YAlN2 in P3m1, uniaxial strain ∥ [1-100]: -1.5%; GW (G0W0@r2SCAN); calculated smallest direct gap 3.668 eV
MgTiPd4Zn2 in P4/mmm; r2SCAN meta-GGA; states at the Fermi level 0.51 per eV per atom
B2S3 in I213; derived from G0W0@HSE06; widening of HSE06's gap by G0W0 1.04 eV
Sc2FeC2 in C2/m; r2SCAN meta-GGA; largest atomic moment 2.01 μB; magnetisation 0.00 T; size of the spin polarisation at Fermi level 0.00 %; lead of parallel spins over the best other order -165 meV per magnetic atom
Ag7Cu3 in R-3m, neutral Cu vacancy (12-fold site), 40-atom cell, Cu-rich; r2SCAN meta-GGA; formation energy 0.83 eV
Ga5In3P8 in P3m1; r2SCAN meta-GGA; density 4.383 g/cm³; mean distance to the nearest neighbour 2.404 Å; lattice constant a 3.960 Å; lattice constant c 26.24 Å; mean distance from the P site to its 4 nearest neighbours 2.439 Å
BiMnSnO6(100) surface in P42nm, terminated by O over 2 O, BiMnSn, 2 O, O, O and 2 O, from the bulk band edges; r2SCAN meta-GGA; surface electron affinity 6.22 eV
Ce6Mg23Ge in Fm-3m; r2SCAN meta-GGA; wavelength (dip in reflectance) 580 nm; reflectance (dip in reflectance) 58 %
Gd4Te3Se4 in C2/m; r2SCAN+rVV10; energy above hull 19 meV/atom; cohesive energy 5.03 eV/atom; density 6.60 g/cm³; formation energy with spin-orbit coupling -1.806 eV/atom
Ag2CuIn in I4/mmm, same cell size and shape as Pd2CuIn; DFT-LDA; calculated band gap 0.00 eV
HgCd2Te2Se(100) surface in Cmc21, terminated by HgSe over Cd, from the bulk band edges; HSE06 hybrid DFT; surface ionization energy 5.73 eV
Ba3Mn2TaO9 in C2/m; r2SCAN+U; sizes of spin moments (with spin-orbit coupling, Mn) 3.09 μB
Lu2HgS4 in Fd-3m; r2SCAN meta-GGA; energy above hull 0.0 meV/atom; cohesive energy 4.73 eV/atom; density 6.63 g/cm³; formation energy with spin-orbit coupling -1.735 eV/atom
BaZn(CO3)F2 in P63/m, V(Ba) center, defect formation energy minimized over growth conditions; r2SCAN with HSE06 band edges; formation energy with Fermi level at valence band top (charge +1) 4.91 eV; formation energy with Fermi level at valence band top (charge -1) 5.57 eV; formation energy with Fermi level at valence band top (charge -2) 7.27 eV
C14 GdRu2; r2SCAN meta-GGA; magnetisation 1.36 T; spin polarisation at Fermi level 7 %; vs measured: saturation moment per atom 2.1 μB (MgZn2 type, 0 K)
Ba2YS3(010) surface in C2/m, film 12.6 angstroms in thickness; r2SCAN meta-GGA; mean distance to the nearest neighbour 2.836 Å; distance between the film's outermost nuclei 10.96 Å; shortest distance between two atoms 2.640 Å
CuAgP2O4 in P1; GW (G0W0@PBEsol); calculated band gap 4.08 eV
ZrP2Se7 in Fddd; r2SCAN+rVV10; volume 27.5 Å³ per atom
ordered Ga0.875Al0.125As in F-43m, hole carriers; r2SCAN + SOC; Seebeck coefficient at 600 K (doping 1e+18 per cm³) 558 μV/K; Seebeck coefficient at 600 K (doping 1e+19 per cm³) 362 μV/K; Seebeck coefficient at 600 K (doping 1e+20 per cm³) 187 μV/K; Seebeck coefficient at 600 K (doping 1e+21 per cm³) 79 μV/K
ScRu2Al(111) surface in P4/mmm, terminated by ScRu2Al over ScRu2Al; r2SCAN meta-GGA; outer atoms move out from slab middle (Ru) -0.12 Å; outer atoms move out from slab middle (Sc) 0.15 Å; outer atoms move out from slab middle (Al) 0.00 Å
MgInAlO4 in P4122; r2SCAN meta-GGA; mean Bader charge (Mg) 1.75 e; mean Bader charge (In) 1.93 e; mean Bader charge (Al) 2.56 e; mean Bader charge (O) -1.56 e
LaY2Ni2 in C2/c; r2SCAN meta-GGA; permittivity at 633 nm (ε1) -0.76; permittivity at 633 nm (ε2) 21
Tl4Ce3MnSe8 in R-3m; r2SCAN+rVV10; nearest neighbours (Mn–Se) 2.81 Å; nearest neighbours (Ce–Se) 2.92 Å; nearest neighbours (Tl–Se) 3.26 Å
BN in Fmm2; DFT-LDA (remark: without LO-TO splitting); highest zone-center phonon 1380 cm⁻¹; vs measured: BN (hexagonal, P63/mmc): highest zone-centre phonon 1370 cm⁻¹ (Lorentz oscillator parameters from literature infrared data)
FeVO4 in Cmcm, (010) surface, ending in half a plane of Fe over 2 O; r2SCAN+U; outer atoms move out from slab middle (Fe) -1.23 Å
wurtz-stannite Cu2CdSiS4, H(i) center; HSE06 hybrid DFT; transition level above valence band (+1/-1) 1.25 eV; transition level below conduction band (+1/-1) 1.09 eV
Zr3TaSe8 in R-3m; r2SCAN+rVV10 (remark: metallic, and in good metals electrons carry most of the heat); bulk over shear modulus 1.84; longitudinal sound speed 3.25 km/s; transverse sound speed 1.82 km/s; mean sound speed 2.03 km/s; Debye temperature 206 K; minimum lattice thermal conductivity 0.45 W/(m K)
Sc2HfCu2 in P-3m1, on the lattice of Sc2HfIr2; HSE06 hybrid DFT; density of states within about 0.2 eV of the Fermi level 0.445 states/eV per atom
C8H4O4Sn in C2, hole carriers; r2SCAN + SOC (remark: The holes are so heavy that they may hop rather than move in bands, which the calculation assumes); Seebeck coefficient at 300 K (doping 1e+18 per cm³) 724 μV/K; Seebeck coefficient at 300 K (doping 1e+19 per cm³) 526 μV/K; Seebeck coefficient at 300 K (doping 1e+20 per cm³) 326 μV/K; Seebeck coefficient at 300 K (doping 1e+21 per cm³) 120 μV/K
Y2GaAlGe in Pmmn; r2SCAN meta-GGA; quadrupole coupling size (Ge) 18.0 MHz; highest NQR line (Ge) 2.95 MHz
wurtz-kesterite Ag2CdSnS4, F(S) center, under growth conditions most conducive to the defect, on the 2a site at (0.14, 0.33, 0.26); r2SCAN+rVV10 with HSE06 band edges; formation energy with Fermi level at valence band top (charge +1) 0.21 eV; formation energy with Fermi level at valence band top (charge -1) 2.60 eV
K2BaPuBr8 in P2/m; r2SCAN+U; sizes of spin moments (with spin-orbit coupling, Pu) 3.85 μB; net spin moment (with spin-orbit coupling) 3.88 μB per formula unit